{"compound": "Ni2AuIn", "space_group": "#123", "method": "r²SCAN", "shear elastic modulus [GPa]": 65.5, "elastic modulus (E) [GPa]": 173, "transverse contraction ratio": 0.32, "mass density [g cm⁻³]": 12.4, "bulk modulus (K) [GPa]": 164, "A_U": 0.77}
{"compound": "YbAl3(BO3)4", "space_group": "R32", "system": "at 600 K", "method": "r²SCAN", "κ_L along a [W m-1 K-1]": 3.6, "κ_lat (b axis) [W m-1 K-1]": 3.6, "lattice thermal conductivity along the c axis [W m-1 K-1]": 3.9}
{"compound": "La4Au2N", "space_group": "#64", "method": "r²SCAN", "CIE L*": 76, "CIE a*": -2, "color parameter b*": 11, "chroma C*": 11}
{"compound": "CaCu2Ga5", "space_group": "#71", "method": "r²SCAN", "ρ × λ (worst axis) [×10⁻¹⁶ Ω m²]": 18.6}
{"compound": "Zr5Co6Zn", "space_group": "#71", "method": "r2SCAN + SOC", "net spin magnetization [T]": 0.27}
{"compound": "DyOF", "space_group": "#166", "system": "at 600 K", "method": "r²SCAN", "κ_L along a [W m-1 K-1]": 3.9, "κ_lat (b axis) [W m-1 K-1]": 3.9, "lattice thermal conductivity along the c axis [W m-1 K-1]": 2.7}
{"compound": "Ba3Zr2MoO9", "space_group": "#12", "system": "(100) facet, outermost layer a half-occupied layer of O, subsurface BaZrO", "method": "r2SCAN+U", "sphere-integrated magnetic moment of the topmost molybdenum atoms [μB]": 0.95}
{"compound": "Ca2Ir12P7", "space_group": "P-3", "method": "r²SCAN", "average Ca Bader charge [e]": 1.40, "average Ir Bader charge [e]": -0.28, "average P Bader charge [e]": 0.08}
{"compound": "BaPb2O2Te", "space_group": "#11", "method": "r2SCAN+rVV10", "⟨V_Bader⟩(Ba) [Å³]": 25.9, "⟨V_Bader⟩(Pb) [Å³]": 27.3, "⟨V_Bader⟩(O) [Å³]": 15.3, "⟨V_Bader⟩(Te) [Å³]": 46.1}
{"compound": "AlGaSeSTe", "space_group": "Cc", "method": "r²SCAN", "remark": "doubtful: two programs disagree under PBEsol", "onset of the high-absorption region (α ≥ 10/μm) [eV]": 2.995}
{"compound": "CsAgBr2", "space_group": "#129", "method": "r2SCAN+rVV10", "bulk modulus B [GPa]": 20}
{"compound": "TeSe2", "space_group": "#5", "method": "GW (G0W0@r2SCAN)", "calculated minimum direct band gap [eV]": 1.26, "QP weight at the VBM": 0.75, "quasiparticle residue at the bottom of the conduction band": 0.75, "calculated band gap with SOC [eV]": 1.09, "calculated lowest direct energy gap with spin–orbit effects [eV]": 1.13}
{"compound": "wurtzite LiCl", "method": "PET-OMat-S (machine-learned potential)", "volume [Å^3/atom]": 20.9, "measured": "LiCl (Fm-3m): volume 17.00 Å³/atom (diffraction)"}
{"compound": "Rb4CdAs2", "space_group": "#166", "system": "on the lattice of K4CdAs2", "method": "r²SCAN", "Debye temperature from elastic wave velocities [K]": 137.0}
{"compound": "BaGa2Se4", "space_group": "Cccm", "system": "Ba vacancy", "method": "r2SCAN+rVV10 with HSE06 band edges", "remark": "further charges may be stable", "E_ZPL (electron capture, initial charge -1) [eV]": 1.92, "Franck-Condon shift d_FC for capture of an electron by a center of charge -1 [eV]": 0.33, "average vibrational quantum for electron capture by a centre of charge -1 [meV]": 22, "Huang–Rhys factor S (lower bound, electron capture, q = -1)": 14.7, "classical barrier for electron capture by multiphonon emission at a center of charge -1 [eV]": 1.95, "luminescence peak if a centre of charge -1 captures an electron radiatively [eV]": 1.59}
{"compound": "K2InCl3", "space_group": "#59", "method": "r2SCAN+rVV10", "E_above_hull [meV atom⁻¹]": 48, "cohesive energy E_c [eV per atom]": 3.24, "mass density [g cm⁻³]": 2.73}
{"compound": "T′-phase La2CuO4", "method": "r²SCAN", "VB1–VB2 splitting in the spin channel of the VBM [eV]": 0.25}
{"compound": "Pd3P2S8", "space_group": "#164", "system": "Se_S, site 6i at 0.18 0.82 0.19, in the growth that favours it most", "method": "r2SCAN+rVV10 with HSE06 band edges", "formation energy E_f of the defect with charge 0 for a Fermi level at the top of the valence band [eV]": 0.04}
{"compound": "Y4Au2Zn", "space_group": "#166", "method": "r²SCAN", "principal component of the electric field gradient at the zinc site [×10²¹ V/m²]": 0.29, "asymmetry parameter η of the Zn EFG tensor": 0.00, "magnitude of e²qQ/h at the Zn site [MHz]": 0.854, "highest NQR transition frequency for Zn [MHz]": 0.256}
{"compound": "Al2SnO(BO3)2", "space_group": "#155", "method": "r²SCAN", "average Al Bader charge [e]": 2.58, "average Sn Bader charge [e]": 1.56, "average B Bader charge [e]": 2.43, "average O Bader charge [e]": -1.65}
{"compound": "ZrMo2O8", "space_group": "#12", "system": "Nb_Mo", "method": "DD-RSH-CAM", "emission bandwidth at 300 K for electron capture by a center of charge 0 [eV]": 0.87}
{"compound": "SrPd4Sb2", "space_group": "#136", "method": "Eliashberg theory (on r2SCAN's linear response, with PBEsol's spin-orbit correction)", "Sommerfeld coefficient γ (r2SCAN, SOC-corrected where applicable) [mJ/(mol K²)]": 10.12, "superconducting transition temperature from anisotropic Eliashberg theory in r2SCAN, including any correction for spin-orbit coupling [K]": 0.1, "electron-phonon coupling strength": 0.37, "superconducting transition temperature from isotropic Eliashberg theory [K]": 0.0, "product λ⟨ω²⟩ of EPC constant and mean square phonon frequency in r2SCAN, with any SOC correction [meV²]": 55, "logarithmic average phonon frequency ω_log in r2SCAN, including any spin-orbit correction [meV]": 10.3}
{"compound": "HfTaAg", "space_group": "P4/nmm", "method": "mBEEF", "average DOS within approximately ±0.2 eV of the Fermi level [states/eV per atom]": 0.767}
{"compound": "HfB12", "space_group": "#225", "method": "GGA-PBEsol", "bulk modulus B [GPa]": 244}